SCAN predicts that Al1 Sb1 has a calculated energy band gap of 1.39 eV. As measured, Al1 Sb1 (F-43m) has a band gap of 1.6 eV (sphalerite, 298 K).

HSE gives RbIrS2 (R3m) a calculated energy band gap of 2.32 eV.

HSE predicts that Cl1 Te1 Y1 (Pmmn) has a calculated energy band gap of 1.92 eV.

GGA-PBEsol gives C1 N1 Nb2 (P4/mmm) a calculated energy band gap of 0.00 eV.

r²SCAN predicts that C1 Rh3 Y1 (Pm-3m) has a calculated energy band gap of 0.00 eV.

HSEsol gives At2 Cs3 I2 Tl1 (Fm-3m) a calculated energy band gap of 3.06 eV.

r²SCAN gives Nb1 P2 Ta1 (Imm2) (biaxial ε<sub>∥</sub> = -1.2%, (010) plane) a calculated energy band gap of 0.00 eV.

PBE0@PBE predicts that NaInO2 (R-3m) (+1% uniaxial strain along [0001]) has a calculated energy band gap of 4.16 eV. Experimentally, unstrained NaInO2 (rhombohedral delafossite, R-3m) has a band gap of 3.9 eV (powder, diffuse reflectance spectroscopy).